First-principles data

Compound & Space group & Theory & Result & observed \\
\hline
Cu2MgS4Si & No. 31 & DFT-r2SCAN & refractive index for light polarized along the a axis 2.405; index of refraction for b-polarized light 2.473; refractive index nc (E ∥ c) 2.486 & - \\
ordered MgTe0.75S0.25 & No. 31 & DFT-r2SCAN & refractive index for light polarized along the a axis 2.173; index of refraction for b-polarized light 2.178; refractive index nc (E ∥ c) 2.203 & - \\
GaMg2N4P & No. 31 & DFT-r2SCAN & refractive index for light polarized along the a axis 2.146; index of refraction for b-polarized light 2.026; refractive index nc (E ∥ c) 2.090 & - \\
ordered Hg0.5Cd0.25Zn0.25S & No. 121 & DFT-r2SCAN & ordinary refractive index 2.702; refractive index nc (E ∥ c) 2.671 & - \\
P2S6Ti & No. 43 & DFT-r2SCAN & refractive index for light polarized along the a axis 2.063; index of refraction for b-polarized light 2.305; refractive index nc (E ∥ c) 2.652 & - \\
Bi14O24W & No. 1 & DFT-r2SCAN & n for E ∥ (θ = 77° from z, φ = 84° from x) 2.256; n for E ∥ (θ = 88° from z, φ = −7° from x) 2.260; n for E ∥ (θ = 13° from z, φ = −104° from x) 2.279 & - \\
Ag3P11 & No. 8 & DFT-r2SCAN & n for E ∥ (θ = 5° from z, φ = 180° from x) 3.168; index of refraction for b-polarized light 3.265; n for E ∥ (θ = 85° from z, φ = 0° from x) 3.301 & - \\
Cu2SSiTe3Zn & No. 8 & DFT-r2SCAN & n for E ∥ (θ = 87° from z, φ = 180° from x) 3.049; index of refraction for b-polarized light 3.174; n for E ∥ (θ = 3° from z, φ = 0° from x) 3.235 & - \\
O7Ti2Y2 & No. 36 & DFT-r2SCAN & refractive index for light polarized along the a axis 2.218; index of refraction for b-polarized light 2.181; refractive index nc (E ∥ c) 2.178 & O7Ti2Y2 (Fd-3m): refractive index = 2.34 (quoted bulk value) \\
NaYP2O7 & P21 & DFT-r2SCAN & n for E ∥ (θ = 28° from z, φ = 0° from x) 1.578; index of refraction for b-polarized light 1.581; n for E ∥ (θ = 62° from z, φ = 180° from x) 1.598 & - \\
AlInTe4Zn & No. 82 & r2SCAN and r2SCAN+rVV10 & ordinary refractive index 2.833; refractive index nc (E ∥ c) 2.834 & - \\
ordered Mg0.5Cd0.5Te & No. 122 & r2SCAN and r2SCAN+rVV10 & ordinary refractive index 2.450; refractive index nc (E ∥ c) 2.454 & - \\
AsOSbSr4 & No. 107 & DFT-r2SCAN & ordinary refractive index 2.647; refractive index nc (E ∥ c) 2.582 & - \\
WTe2 & R3m & r2SCAN and r2SCAN+rVV10 & ordinary refractive index 4.192; refractive index nc (E ∥ c) 2.805 & - \\
Au2CaGeS4 & No. 23 & r2SCAN and r2SCAN+rVV10 & refractive index for light polarized along the a axis 2.657; index of refraction for b-polarized light 2.413; refractive index nc (E ∥ c) 2.432 & - \\
Ga2Se2Te2Zn & No. 1 & DFT-r2SCAN & n for E ∥ (θ = 90° from z, φ = −177° from x) 2.792; n for E ∥ (θ = 56° from z, φ = 93° from x) 2.799; n for E ∥ (θ = 34° from z, φ = −87° from x) 2.912 & - \\
Ba6Nb2O11 & No. 1 & DFT-r2SCAN & n for E ∥ (θ = 79° from z, φ = 145° from x) 1.993; n for E ∥ (θ = 65° from z, φ = −120° from x) 2.016; n for E ∥ (θ = 28° from z, φ = 34° from x) 2.018 & - \\
O5Te2 & No. 4 & DFT-r2SCAN & n for E ∥ (θ = 56° from z, φ = 0° from x) 1.920; index of refraction for b-polarized light 2.075; n for E ∥ (θ = 34° from z, φ = 180° from x) 2.198 & - \\
Cu2MoS4 & No. 111 & r2SCAN and r2SCAN+rVV10 & ordinary refractive index 2.687; refractive index nc (E ∥ c) 2.170 & - \\
BFO & No. 8 & DFT-r2SCAN & n for E ∥ (θ = 56° from z, φ = 180° from x) 1.354; n for E ∥ (θ = 34° from z, φ = 0° from x) 1.429; index of refraction for b-polarized light 1.558 & - \\
chalcopyrite Ga2AsP & I-42d & DFT-r2SCAN & ordinary refractive index 3.218; refractive index nc (E ∥ c) 3.213 & - \\
ordered Hf0.25Zr0.75O2 & No. 1 & DFT-r2SCAN & n for E ∥ (θ = 4° from z, φ = −74° from x) 2.201; n for E ∥ (θ = 86° from z, φ = 92° from x) 2.211; n for E ∥ (θ = 89° from z, φ = −178° from x) 2.265 & - \\
CaO12S3Sn & No. 161 & DFT-r2SCAN & ordinary refractive index 1.547; refractive index nc (E ∥ c) 1.548 & - \\
Mg3HgO4 & Pmn21 & DFT-r2SCAN & refractive index for light polarized along the a axis 1.949; index of refraction for b-polarized light 1.916; refractive index nc (E ∥ c) 1.987 & - \\
SrCaSi2P4 & I-4 & DFT-r2SCAN & ordinary refractive index 2.989; refractive index nc (E ∥ c) 2.808 & - \\